Calculated properties

B2NP (Cm) (uniaxially strained by +1.5% along [010]) was studied in PBE+D3, where its cell volume per atom equals 9.8 Å³ per atom.

Within SCC-DFTB (tight binding), hcp Ag (P63/mmc) (+3% uniaxial strain along [1-100], other dimensions held) (remark: without LO-TO splitting) is found to have a highest optical phonon frequency at Γ of 103 cm⁻¹.

CoFe8Mn11B19 (P1) was studied in r2SCAN, where its ρ_calc equals 6.72 g/cm³, its cohesive energy Ec equals 5.36 eV atom⁻¹ and its electronic DOS g(EF) equals 0.391 per eV per atom.

Ru2Y2Ge (Immm) was studied in r2SCAN, where its width of the photon-energy interval showing hyperbolic behaviour equals 0.00 eV, its C* equals 2, its CIELAB lightness equals 75, its red–green coordinate a* equals 2, its color coordinate b* equals -1 and its lowest of the three principal plasma energies equals 2.39 eV.

LiMo2H3 (P-3m1) was studied in r2SCAN, where its ρ_calc equals 6.33 g/cm³, its ΔE vs. competing phases equals 121 meV per atom and its electronic DOS g(EF) equals 0.30 per eV per atom.

chalcopyrite silver aluminum sulfide (I-42d) was studied in HSE06, where its computed bandgap energy equals 3.17 eV. Experimentally, it has a band gap of 3.13 eV (single crystal, room-temperature gap).

Within PBE+D3(BJ), a sheet of SnSSe (Pm) (1 monolayer) is found to have a cleavage energy Ecl of 0.34 J/m2.

BaTaNbO6 (P-1) was studied in r²SCAN, of the electrons alone, at long wavelengths, where its real part of the refractive index equals 2.162 and its birefringence equals 0.212.

Nb (Im-3m) (at 3 GPa) was studied in PET-OMAD-S (machine-learned potential), where its G_Hill equals 23.61 GPa, its Hill Young's modulus EH equals 67.45 GPa, its C11 equals 208.9 GPa, its C12 equals 131.8 GPa, its C44 equals 16.80 GPa and its isotropic Poisson ratio (VRH) equals 0.429. Experimentally, Nb (Im-3m) at ambient pressure has a shear modulus of 37.1 GPa (polycrystal, ultrasonic interferometry) and a Poisson's ratio of 0.39 (298 K). Experimentally, Nb (bcc, Im-3m) at ambient pressure has a Young's modulus of 104.9 GPa (polycrystal, 298 K), a C11 of 240.2 GPa (single crystal, 298 K), a C12 of 135 GPa and a C44 of 28.2 GPa (single crystal, 298 K).

Within r²SCANh, YCa2SbO6 (R3) is found to have a magnetic moment of 0.00 μB per atom.

Within r2SCAN, TiHfCN (P4/mmm) is found to have a lowest zone-center optical phonon frequency (negative if imaginary) of 224.1 cm⁻¹.

Within PBEsol, 1T-palladium ditelluride (biaxial ε∥ = +2.4%, (0001) plane) is found to have an electronic DOS in a window of about ±0.2 eV centered on the Fermi energy of 0.486 states/eV per atom, a mean Fermi speed of 6.399 10⁵ m/s, a ħω_p (directional average) of 5.638 eV, a ħω_p,ab of 5.877 eV, an unscreened plasma frequency along c of 5.128 eV and a direction-averaged ρλ of 12.78 10⁻¹⁶ Ω m². Experiment gives PdTe2 (P-3m1) a plasma energy of 4.5 eV (roughly, in the basal plane, at a low temperature, from the optical conductivity's spectral weight, on a single crystal). Experiment gives unstrained PdTe2 (P-3m1) a plasma energy of 4.5 eV (in the basal plane, 10 K, infrared reflectivity).

Within PET-OMAD-S (machine-learned potential), hexagonal close-packed rhenium is found to have a C44 of 132.5 GPa, an isotropic Poisson ratio (VRH) of 0.325, a polycrystalline longitudinal sound velocity of 4.881 km s⁻¹, a transverse acoustic velocity vT in polycrystalline form of 2.485 km s⁻¹ and a θD from elastic constants of 339.5 K. In the lab, it shows a C44 of 162.5 GPa (single crystal, 298 K), a Poisson's ratio of 0.26 (polycrystal, 298 K), a longitudinal speed of sound of 5360 m/s (hcp, 293 K), a transverse speed of sound of 2930 m/s (hcp) and a Debye temperature of 415 K (hcp).

AlAgRhRu (F-43m) was studied in LDA, where its cell volume per atom equals 13.9 Å³ per atom.

Within HSE06, zinc tungstate (P2/c) is found to have a computed bandgap energy of 4.52 eV.

RbAg2EuTe4 (P4mm) was studied in r²SCAN+rVV10, where its E_f equals -0.84 eV atom⁻¹.